Calculated properties

* Cd3As2 in I41/acd: rVV10 E_form -0.06 eV per atom [observed: formation enthalpy = -42 kJ/mol (by solution calorimetry)]
* hexagonal MoRuP in P-62m: r2SCAN θCW 46 K
* Mg4Pt3Al in P4/mmm, on the lattice of Mg4Pt3In: r2SCAN-L calculated band gap 0.00 eV
* hexagonal Pd2Te in P63/mmc: r2SCAN volume per atom 19.5 Å³/atom
* Li2S in Pnma: r2SCAN+D3(BJ) wavenumber of the lowest-lying optical phonon at the Brillouin zone centre (negative if imaginary) 92.26 cm^-1, mean high-frequency relative permittivity 4.134, static refractive index n(0) averaged over directions 2.033
* tetragonal PtSn4(1 0 1) slab in P4/nbm, 8.5 Å thick layer: BEEF-vdW vacuum work function 4.30 eV [observed: PtSn4 (orthorhombic PtSn4, Ccce): work function = 4.7 eV (film, (010) face, photoemission secondary electron cut-off)]
* orthorhombic Ta2CoNiB2 in Pmc21, partner: Cu(111): r2SCAN r2SCAN work of adhesion to Cu(111) 3.53 J/m2, r2SCAN wetting ratio with Cu(111) 1.13
* KMgTiBr6 in Cc: r2SCAN+U+rVV10 NN Ti–Br separation 2.59 Å, NN Mg–Br separation 2.64 Å, NN K–Br separation 3.21 Å
* monoclinic Li3SbO4 in C2/m: PBEsol (remark: without LO-TO splitting) highest-frequency Γ mode without LO–TO splitting 685 cm^-1
* half-Heusler ScPtSb, point defect H_i: r2SCAN with HSE06 band edges ε(+/-) − Ev 0.23 eV, Ec − ε(+/-) 0.71 eV
* tetragonal AlSbO4 in I41md, evaluated at temperature T = 600 K: r2SCAN third-order anharmonic force in classically sampled thermal configurations as a percent of the harmonic force 16, 100 × τ_4ph⁻¹/τ_total⁻¹ for heat-carrying modes 4, wave-like tunneling share of κL in percent 5
* trigonal Co4S3OCl4 in P3m1, in the unit cell of Ir4S3OCl4: r2SCAN+rVV10 (remark: doubtful) wavenumber of the lowest-lying optical phonon at the Brillouin zone centre (negative if imaginary) -114.1 cm^-1
* InGa2P3 in P3m1, neutral Ga vacancy (site 3 of 4), 36-atom cell: PBEsol (remark: doubtful: the moment doesn't fit the electron count, so bands are partly filled on this k-mesh) M_tot per cell 0.817 μ_B, largest local magnetic moment (spin contribution) 0.067 μ_B
* Rb2Co(H2P2O7)2·2H2O in P-1: r2SCAN+U constant-volume specific heat (Cv, 298 K) 0.692 J/g·K
* a-ZrO2–Y2O3–La2O3–HfO2 (61 mol% ZrO2, 18.2 mol% Y2O3, 11.7 mol% La2O3, 9.1 mol% HfO2): r2SCAN with HSE06's shift (remark: a learned potential made the glass) calculated Tauc gap energy ET 5.266 eV, index of refraction (n) for 633 nm light 2.088
* hexagonal Li5Pt in P-62m: HSE06 (remark: without LO-TO splitting) highest-frequency Γ mode without LO–TO splitting 459 cm^-1
* rhombohedral CdZn3S4(11-20) slab in R3m, 7.7 Å thick layer: r2SCAN surface EA 3.64 eV
* monoclinic InGa3Al2P6 in Cm: r2SCAN E_form -0.56 eV per atom
* monoclinic Y2Ag2SeS3 in Cm: r2SCAN energy above the convex hull 27 meV per atom, cohesive energy 4.70 eV per atom, density ρ 5.23 g/cm3
* rhombohedral LaInAl2O6 in R32: PBEsol E_form -2.85 eV per atom
* orthorhombic Mg2RhBi5 in Cmcm: r2SCAN+rVV10 EFG Vzz (Mg) -1.08 ×10²¹ V/m², asymmetry parameter η of the Mg EFG tensor 0.71, Mg quadrupolar coupling magnitude 5.22 MHz, maximum magnesium nuclear quadrupole resonance (NQR) frequency 1.45 MHz, EFG Vzz (Rh) 0.91 ×10²¹ V/m², asymmetry parameter η of the Rh EFG tensor 0.38
* ScGe2TaO8 in I-4m2, (100) surface, ending in O over O and ScGe2TaO4, from the bulk band edges: HSE06 surface EA 3.33 eV
* monoclinic Cu7Ag in C2/m: r2SCAN resistivity–mean free path product along the worst axis 8.16 ×10⁻¹⁶ Ω m²
* RhSbS3 in Pnma, interstitial H: r2SCAN with HSE06 band edges ε(+/-) − Ev 1.08 eV, Ec − ε(+/-) 0.17 eV
* tetragonal Al2SbAs in P-4m2: r2SCAN+rVV10 mean linear CTE at 300 K 4.5 10⁻⁶/K, mean CLTE, 300 K to 1000 K 5.2 10⁻⁶/K, direction-averaged linear thermal expansivity at 300 K from a full quasi-harmonic calculation 4.6 10⁻⁶/K, thermodynamic Gruneisen parameter (300 K) 0.62, (∂P/∂T)_V at 300 K 0.88 MPa/K, volumetric expansion from zero-point vibrations relative to the static lattice 0.41 % of volume
* orthorhombic Ag2O3 in Fdd2, point defect V_Ag: r2SCAN with HSE06 band edges zero-phonon energy for electron capture at a centre of charge +2 1.57 eV, reorganization energy for electron capture by the q = +2 defect 0.71 eV, mean energy of the phonons coupled to electron capture by a center of charge +2 23 meV, lower bound on the electron–phonon coupling strength (Huang–Rhys S) for electron capture at defect charge +2 30.5, classical electron capture barrier for charge state +2 0.25 eV, PL band maximum ħω_max for radiative capture of a CBM electron in charge state +2 0.85 eV
* monoclinic Li4PbCoO6 in C2: r2SCAN+U shifted to the HSE06 gap long-wavelength index of refraction 2.25, ε_inf 5.05, optical constant n at 589 nm 2.40, double refraction at long wavelengths 0.147, birefringence Δn at 589 nm 0.184, Abbe number Vd 9.3
* trigonal CdZnTe2 in P3m1, point defect Zn_Cd, in the growth environment that most promotes this defect: r2SCAN+rVV10 with HSE06 band edges formation energy at the VBM for charge state 0 -0.06 eV
* orthorhombic TiRh2 in Cmmm: RPA@r2SCAN E_form -0.69 eV per atom
* Ba2LaTaO6 in C2/m, La on Ta's site: r2SCAN with HSE06 band edges (remark: further charges may be stable) zero-phonon energy for electron capture at a centre of charge -1 3.75 eV, reorganization energy for electron capture by the q = -1 defect 0.45 eV, mean energy of the phonons coupled to electron capture by a center of charge -1 63 meV, lower bound on the electron–phonon coupling strength (Huang–Rhys S) for electron capture at defect charge -1 7.2, classical electron capture barrier for charge state -1 6.00 eV, PL band maximum ħω_max for radiative capture of a CBM electron in charge state -1 3.30 eV
* tetragonal CdSiN2 in I-42d: a hybrid's calculation of manganese's light (HSE06 ΔSCF on r2SCAN+U's structure, scaled to measurement) luminescence energy of divalent manganese 2.035 eV
* trigonal Tl3Mn2SnCl9 in P-3m1: HSE06 calculated minimum direct band gap 3.67 eV, calculated SOC-corrected band gap 3.21 eV